Simulation summary

compound & symmetry & system & theory & remark & result & experiment \\
\hline
Zn3F7 & Cmmm & - & r2SCAN+rVV10 & - & mean atomic volume 12.9 Å³ per atom & - \\
tetragonal Na$_{2}$InGaTe$_{4}$ & I-42m, No. 121 & - & HSEsol & - & mean atomic volume 29.1 Å³ per atom & - \\
tetragonal SiSb & P4/nmm, No. 129 & - & DFT (PBEsol) & - & density 5.81 g/cm3; density of states at the Fermi level 0.49 per eV per atom & - \\
hcp Hf & P63/mmc & +1.5% shear strain between [0001] and [11-20] & r2SCAN meta-GGA & - & wavenumber of the lowest-lying optical phonon at the Brillouin zone centre (negative if imaginary) 85.76 cm⁻¹ & - \\
SrPdZn & Pnma & - & r2SCAN meta-GGA & - & formation energy per atom -0.57 eV/atom & - \\
CdMnWBr7 & C2221 & - & r2SCAN+U+rVV10 & - & formation energy per atom -0.89 eV/atom & - \\
rhombohedral Ba$_{3}$(AsO$_{4}$)$_{2}$ & R-3m, No. 166 & - & r2SCAN meta-GGA & - & density 5.57 g/cm3; ΔE vs. competing phases -171 meV atom⁻¹; E$_{coh}$ per atom 5.18 eV/atom & density 5.612 g/cm³ (trigonal) \\
hexagonal Co$_{4}$NiPt & P-6, No. 174 & transition: Curie & PBE force theorem, Monte Carlo & - & T$_{C}$ from force-theorem J$_{ij}$ 1329 K & - \\
rhombohedral Y$_{3}$Pt$_{2}$ & R-3, No. 148 & - & r2SCAN meta-GGA & - & formation energy per atom -1.13 eV/atom & - \\
hcp Cd & - & +1.5% shear strain between [0001] and [11-20] & PET-OMat-S (machine-learned potential) & without LO-TO splitting & highest optical phonon frequency at Γ 101 cm⁻¹ & - \\
Cs2Pd3Bi3 & P-6m2 & - & r2SCAN+rVV10 & - & mean atomic volume 33.6 Å³ per atom & - \\
orthorhombic Cs$_{2}$PtPo$_{2}$ & Immm, No. 71 & - & r2SCAN+rVV10 & - & mean atomic volume 39.9 Å³ per atom & - \\
orthorhombic ThMn$_{2}$BiN & Cmcm, No. 63 & - & r2SCAN+rVV10 & - & maximum local magnetic moment 3.94 μ_B; saturation magnetization 0.00 T; Fermi-level spin polarization magnitude 0.0 % & - \\
cristobalite-type BPO$_{4}$ & I-4, No. 82 & - & DFT (PBE) & - & CBM effective mass 0.58 m0 & - \\
orthorhombic Co$_{2}$NiBeB$_{2}$ & Cmcm, No. 63 & - & r2SCAN meta-GGA & - & magnetization M 0.00 μB per atom & - \\
tetragonal TiMnFe$_{4}$Si$_{2}$ & I4$_{1}$/amd, No. 141 & - & DFT (PBE) & - & maximum local magnetic moment 2.43 μ_B; saturation magnetization 0.39 T; Fermi-level spin polarization magnitude 100 %; magnetic energy difference ΔE = E$_{other}$ − E$_{FM}$ (lowest-energy other order) 54 meV per magnetic atom & - \\
tetragonal LaEuMg & I4mm, No. 107 & - & DFT (PBE) & - & density 5.08 g/cm3; E$_{coh}$ per atom 2.60 eV/atom; density of states at the Fermi level 1.05 per eV per atom & - \\
rhombohedral Ca$_{2}$PBr & R-3m, No. 166 & - & SCAN & - & calculated smallest direct gap 2.118 eV & - \\
Li6Rh2Sn & P6/mmm & - & r2SCAN meta-GGA & - & density 4.66 g/cm3; E$_{coh}$ per atom 2.88 eV/atom; density of states at the Fermi level 0.42 per eV per atom & - \\
trigonal Ga$_{2}$SeS & P-3m1, No. 164 & 2D sheet, 3 layers & PBEsol+D3(BJ) & - & energy of cleavage 0.47 J/m2 & - \\
cubic PmPtBi & F-43m, No. 216 & - & r2SCAN meta-GGA & - & formation energy per atom -1.17 eV/atom & - \\
Fe2TeO6 & P42/mnm & - & DFT (PBEsol) & - & mean atomic volume 9.8 Å³ per atom & volume 10.71 Å³/atom (diffraction) \\
rhombohedral AgScTe$_{2}$ & R-3m, No. 166 & - & HSEsol & - & calculated band-gap energy 0.94 eV & - \\
TiTaMo2 & P4mm & - & EAM (force field) & - & wavenumber of the lowest-lying optical phonon at the Brillouin zone centre (negative if imaginary) 126.5 cm⁻¹ & - \\